{"formula": "hexagonal Ta₂Se", "sg": "No. 194", "lab value": "Ta2Se (P4/nmm): volume = 18.67 Å³/atom (diffraction)", "xc": "r2SCAN+rVV10", "volume per atom [Å3/atom]": 18.2}
{"formula": "thiospinel CuIr2S4", "sg": "Fd-3m", "lab value": "volume = 17.05 Å³/atom (295 K, diffraction)", "xc": "DFT-r2SCAN", "volume per atom [Å3/atom]": 17.1}
{"formula": "orthorhombic HfVFe", "sg": "No. 38", "xc": "DFT-r2SCAN", "volume per atom [Å3/atom]": 15.3}
{"formula": "monoclinic Na₂CdSiSe₃S", "sg": "No. 8", "xc": "PET-OMAD-S (machine-learned potential)", "volume per atom [Å3/atom]": 22.5}
{"formula": "cubic BeMg₃S₄", "sg": "No. 215", "xc": "DFT-r2SCAN", "volume per atom [Å3/atom]": 20.4}
{"formula": "rhombohedral AgMn₃(BO₃)₄", "sg": "No. 155", "xc": "r2SCAN+U", "volume per atom [Å3/atom]": 9.6}
{"formula": "trigonal Hg₆S₄SeTe", "sg": "No. 156", "case": "-2% strain applied along the [11-20] axis", "xc": "PET-OMat-S (machine-learned potential)", "volume per atom [Å3/atom]": 29.0}
{"formula": "cubic Hf₃ZrBN₃", "sg": "No. 221", "xc": "DFT-r2SCAN", "volume per atom [Å3/atom]": 12.2}